1. KScTe2 (potassium scandium telluride) [Fd-3m]: r2SCAN+rVV10 net magnetic moment 0.00 μB/atom
2. Ag2MgF5 (silver magnesium fluoride) [Pbcn]: r²SCAN magnetisation 0.10 T, spin polarisation at Fermi level -100 %
3. Ti5Zn2C3 (titanium zinc carbide) [R-3m]: r²SCAN interband ε2 (0.5 eV) 51, interband ε2 (0.75 eV) 50, interband ε2 (1 eV) 28, interband ε2 (1.25 eV) 22, interband ε2 (1.5 eV) 16, interband ε2 (2 eV) 12
4. La2Mo2O7 (lanthanum molybdenum oxide) [I4_1/a]: r2SCAN+U field gradient Vzz (La) -17.7 ×10²¹ V/m², field gradient's asymmetry (La) 0.48, quadrupole coupling size (La) 88.3 MHz, highest NQR line (La) 18.5 MHz, field gradient Vzz (Mo) 9.89 ×10²¹ V/m², field gradient's asymmetry (Mo) 0.80
5. CdO [P3m1]: r²SCAN vibrational free energy (50 K) 46 meV/atom, vibrational free energy (100 K) 42 meV/atom, vibrational free energy (200 K) 25 meV/atom, vibrational free energy (298 K) -1 meV/atom, vibrational free energy (600 K) -121 meV/atom, vibrational free energy (1000 K) -337 meV/atom
6. stannite Cu2HgSe4Sn [I-42m]: optPBE-vdW volume 26.1 Å³/atom; vs experiment: volume 24.25 Å³/atom (diffraction)
7. Ba4Cu2Si21 (barium copper silicide) [Ama2]: r²SCAN volume 20.5 Å³/atom
8. neodymium scandium oxide (NdScO3) [Pnma]: BLYP elastic constant C33 265 GPa, elastic constant C44 80.3 GPa, elastic constant C66 95.1 GPa
9. La5W2O12 [C2/m]: r2SCAN+U net magnetic moment 0.05 μB/atom
10. SrIrPdGe2 (strontium iridium palladium germanide) [P4/nmm]: r²SCAN interband ε2 (0.5 eV) 73, interband ε2 (0.75 eV) 53, interband ε2 (1 eV) 44, interband ε2 (1.25 eV) 32, interband ε2 (1.5 eV) 21, interband ε2 (2 eV) 9.4
11. BaSc2Te4 [Pnma], Mg on Sc's site, site 4c at 0.06 0.25 0.39: r2SCAN+rVV10 with HSE06 band edges transition level above valence band (0/-1) 0.02 eV, transition level below conduction band (0/-1) 1.02 eV
12. BaTc2F11 (barium technetium fluoride) [I4/mcm]: r2SCAN shifted to the HSE06 gap theoretical onset above band gap 0.01 eV, onset of direct absorption at 10 per μm 0.68 eV, direct absorption at 589 nm 0.00 per μm
13. Sc-Zn-Ga-Al compound Sc4Zn2GaAl [R-3m]: r²SCAN nearest neighbours (Sc–Zn) 2.84 Å, nearest neighbours (Sc–Ga) 2.85 Å, nearest neighbours (Sc–Al) 2.91 Å
14. X2-yttrium oxyorthosilicate, Zr atom occupying an Y lattice site, 8f site at (0.14, 0.12, 0.84): HSE06 transition level above valence band (+1/0) 5.43 eV, transition level below conduction band (+1/0) 1.07 eV, transition level above valence band (0/-1) 6.15 eV, transition level below conduction band (0/-1) 0.35 eV
15. Ti-W-Pd compound Ti2WPd [Fm-3m]: GGA-PBEsol volume 15.1 Å³/atom
16. C6H8AgIN2 [P-1]: HSE06 theoretical least direct gap 3.43 eV, theoretical band gap with spin-orbit coupling 3.30 eV, theoretical least direct gap with spin-orbit coupling 3.31 eV
17. Ti4CrC4 [I4/m], j: 0.3, double counting: fixed, bands: pbesol, kelvin: 600: PBEsol+DMFT at 600 K with J = 0.3 eV and a fixed double counting magnetic ions' share of the states at the poorer edge of the gap by DMFT, taken as 0 if there is no gap or a wide band sets it 0.00 %
18. Ca2Pt2Si (calcium platinum silicide) [C2/c]: r²SCAN elastic constant (C44) 30.8 GPa, elastic constant (C55) 49.8 GPa, elastic constant (C66) 56.5 GPa, elastic constant (C15) -13.3 GPa, elastic constant (C25) 2.4 GPa, elastic constant (C35) -20.8 GPa
19. Rb2MgMnH6 [P-3m1]: r²SCAN electron density of states mass 3.4 m_e, effective density of conduction states at 300 K 1.6e+20 per cm³, distance to the next conduction band of its spin 0.45 eV, hole mass 11 m_e, hole density of states mass 13 m_e, effective density of valence states at 300 K 1.1e+21 per cm³
20. Y2Ir4CuGe3 (yttrium iridium copper germanide) [P-4m2]: r²SCAN formation energy -0.75 eV/atom
21. Zr-Ta-Mo compound ZrTaMo6 [Amm2]: r²SCAN density 10.69 g/cm³, mean distance to the nearest neighbour 2.753 Å, lattice constant a 4.523 Å, lattice constant b 6.417 Å, lattice constant c 9.080 Å, mean distance from the Mo site to its first shell of neighbours 2.917 Å
22. Ag2HgSe4Si [I-42m]: r2SCAN + SOC (remark: The undoped crystal's own electrons and holes change the coefficient by 10 μV/K or more up to 10¹⁹ per cm³ at 600 K and up to 10²⁰ at 900 K, and the second set's often at heavier doping and lower temperature too. Those values, of which some even have their sign reversed, hang on the gap, and on giving electrons and holes the same relaxation time. r2SCAN usually makes a gap too narrow. HSE06 gives these bands a gap of 0.94 eV) undoped Seebeck coefficient (a, 300 K) -383 μV/K, undoped Seebeck coefficient (a, 600 K) -180 μV/K, undoped Seebeck coefficient (a, 900 K) -130 μV/K, undoped Seebeck coefficient (c, 300 K) -558 μV/K, undoped Seebeck coefficient (c, 600 K) -268 μV/K, undoped Seebeck coefficient (c, 900 K) -177 μV/K
23. Sr4Te3Se [P2/c]: r2SCAN+rVV10 hole mass (at 9° from the normal to the ab plane) 0.63 m_e, hole mass (along b) 0.75 m_e, hole mass (at 9° from a) 0.79 m_e
24. Re3P4 (rhenium phosphide) [C2/m]: r²SCAN percent change of axes for 1 percent of volume (a) 0.31, percent change of axes for 1 percent of volume (b) 0.41, percent change of axes for 1 percent of volume (c) 0.28
25. Ta-Pd-Cu compound TaPd6Cu [P4/mmm]: r²SCAN nearest neighbours (Ta–Pd) 2.73 Å, nearest neighbours (Pd–Pd) 2.74 Å, nearest neighbours (Pd–Cu) 2.75 Å
26. Ca2MgCu4Ga3 [P-4m2]: r²SCAN mean Bader basin volume (Ca) 14.2 Å³, mean Bader basin volume (Mg) 7.1 Å³, mean Bader basin volume (Cu) 20.5 Å³, mean Bader basin volume (Ga) 21.0 Å³
27. Ni-Pt-Ga compound Ni8Pt3Ga [Cm]: r²SCAN net spin moment (with spin-orbit coupling) 6.39 μB per formula unit
28. HgCd3Se4 [P-43m], holes: HSE06 + SOC highest power factor over relaxation time (with a coefficient of at least 100 microvolt per K, 600 K) 22 ×10¹⁰ W/(m K² s)
29. ordered MnHg0.5Cd0.5 [P4/mmm]: r²SCAN lead of parallel spins over the best other order -58 meV per magnetic atom
30. ordered Rb0.5Li0.5Cl [Cmcm]: DD-r2SCANH with spin-orbit coupling theoretical band gap 8.80 eV
31. Sr4Se3S [R-3m]: r2SCAN and r2SCAN+rVV10 static dielectric constant 10.2
32. Mn-Co-Ir compound Mn6CoIr [Amm2]: r²SCAN site moments (Co) 1.63 μB, site moments (Ir) 0.34 μB